First-principles data

HISS run on rhombohedral Ga3B2NAs4 (space group R3m) finished: electronic DOS in a window of about ±0.2 eV centered on the Fermi energy = 0.019 states/eV per atom
GGA-PBEsol run on LaBiGa2O6 (space group Imm2), on the lattice of LaBiAl2O6 (remark: without LO-TO splitting) finished: highest-frequency Γ mode without LO–TO splitting = 781 cm-1
r2SCAN+rVV10, against HSE06's band edges run on CuAu-ordered GaInSb2, palladium replacing indium (Pd_In) finished: acceptor charge transition level referenced to the VBM = 0.25 eV, depth of the defect's deepest level from the nearer band edge = 0.15 eV
r2SCAN meta-GGA run on orthorhombic Cu3BaO4 (space group Cmmm), at 600 K finished: median phonon MFP for thermal transport = 3.6 nm, median speed of heat-carrying phonons = 2.8 km/s, median lifetime of heat-carrying phonons = 1.5 ps
r2SCAN meta-GGA run on monoclinic BaCaBO3F (111) (space group Cm), top layer half a plane of Ba, then half a plane of F and O and, on the other side, top layer half a plane of F, then half a plane of Ba and O finished: mean surface energy γ = 0.71 J/m², average of the principal surface stresses (mean of both faces, tension positive) = 0.1 N/m
r2SCAN+D3(BJ) run on rhombohedral Al2MgSe4 (space group R-3m) finished: average volume per atom = 23.8 Å^3/atom
GGA-PBEsol run on tetragonal AmOCl (space group P4/nmm), +2.25% uniaxial strain along [110] finished: average volume per atom = 17.5 Å^3/atom; vs experimental value: unstrained AmOCl (P4/nmm): volume 18.08 Å³/atom (diffraction)
r2SCAN meta-GGA run on tetragonal GaCoMg (001) (space group P4_122) finished: surface formation energy = 1.35 J/m²
r2SCAN meta-GGA run on orthorhombic AlV3N (space group Cmcm) finished: cohesive energy (E_coh) = 5.21 eV atom⁻¹, density = 5.39 g/cm³
r2SCAN meta-GGA run on Ca2AsN3 (space group Cmc21) finished: heat of formation = -0.79 eV atom⁻¹
PET-MAD-S 1.6 (machine-learned potential) run on Ba3TiSn2O9 (space group P-3m1) finished: elastic constant C44 = 105.5 GPa, ν (Hill average) = 0.226, aggregate compressional wave velocity VP = 6.663 km/s, vt (polycrystal) = 3.966 km/s, Debye characteristic temperature from elastic data = 547.0 K
optB86b-vdW run on Sr2Si5N8 (space group Pmn21) finished: heat of formation = -1.33 eV atom⁻¹